Computed values

r2SCAN gives AlGaPt₂ (P4/mmm) an average volume per atom of 14.6 Å3/atom.
HSE06 predicts that CoF₆GaRb (P312) has a highest spin moment of any atom of 2.771 μB.
r2SCAN+U predicts that spinel CrFeO₄Zn (Imma) has a Fe magnetic moment of 4.00 μB and a Cr magnetic moment of -2.45 μB.
r2SCAN gives B₃O₆Sb (C2) a single-crystal elastic constant C46 of -4.1 GPa.
r2SCAN+rVV10 predicts that AlSSi (R-3m) (at 600 K) has a κL,a of 18 W/m·K, a lattice thermal conductivity along [010] of 18 W/m·K and a phonon thermal conductivity parallel to c of 1.6 W/m·K.
rVV10 gives As₂Ge₃S₃Te₃ (R3m) a formation energy from the elements of -0.14 eV atom⁻¹.
r2SCAN+rVV10 with HSE06 band edges gives a vacant K site in As₂K₄Zn (R-3m) (site 6c at 0 0 0.21, in the growth that favours it most) (remark: further charges may be stable) an E_f(q = 0, EF = E_VBM) of 1.29 eV and an E_f(q = -1, EF = E_VBM) of 2.01 eV.
HSE06 gives Fe₂HgY₃ (P4/mmm) (remark: not the ground state; doubtful) a shear modulus (VRH average) of 34.91 GPa, an E_VRH of 88.19 GPa, a single-crystal elastic constant C11 of 90.21 GPa, a single-crystal elastic constant C12 of 53.68 GPa, a single-crystal elastic constant C13 of 44.19 GPa and a single-crystal elastic constant C33 of 94.43 GPa.
r2SCAN shifted to the HSE06 gap predicts that thallium(I) hexafluorosilicate (Fm-3m) has a long-wavelength refractive index of 1.64, an electronic contribution to the dielectric constant of 2.69, a real part of the complex refractive index at 589 nm of 1.66, an Abbe number Vd of 41, a direct absorption onset at α = 1 μm⁻¹ of 6.12 eV and a theoretical offset of the absorption onset above the band gap of 0.00 eV. Experiment gives it a refractive index of 1.546 (powder, at 589 nm, grain immersion in white light).
r2SCAN+U gives CrMg₃₀MnO₃₂ (P4/mmm) a formation energy from the elements of -2.96 eV atom⁻¹.
r2SCAN predicts that Au₆MnPd₃ (P-1) has a size of the spin moment per manganese atom with spin-orbit interaction included of 4.30 μB.
r2SCAN+U+rVV10 gives RbWCl6 (C2/c) a mean local plus induced spin moment per W atom of 1 μB.